Simulation summary

crystal & symmetry & case & method & V/N [A^3/atom] & measured \\
\hline
Al$_2$SSi & I$\bar{4}$2d & - & r²SCAN & 21.6 & - \\
Au$_3$GeSr & P4/nmm & - & PBEsol & 21.5 & volume = 21.63 Å³/atom (295 K, diffraction) \\
B$_2$CeOs$_2$ & Fddd & - & r²SCAN & 14.9 & - \\
Al$_2$SrTe$_4$ & I422 & - & r²SCAN & 33.9 & - \\
Fe$_2$Pd$_3$Pt & Cmcm & - & r²SCAN & 14.3 & - \\
Al$_2$NP & Pmma & - & BEEF-vdW & 14.6 & - \\
Fe$_5$Li$_4$O$_{12}$Ti$_2$ & P2$_1$ & - & r2SCAN+U & 9.7 & - \\
K3ClBr2 & P-3m1 & at 1.5 GPa & PET-MAD-S 1.6 (machine-learned potential) & 31.8 & - \\
HgIn$_2$SSe$_3$ & R$\bar{3}$m & no spin & r2SCAN+rVV10 & 25.6 & - \\
Ca$_6$GeS$_{12}$Sn$_2$Sr$_3$ & P3m1 & - & r2SCAN+rVV10 & 24.3 & - \\
C$_5$H$_3$I$_2$N & Fmm2 & - & LDA & 14.8 & volume = 16.30 Å³/atom (148 K, diffraction) \\
Nb$_2$O$_9$Pb$_4$ & P6$_3$/m & - & HSE06 & 16.1 & - \\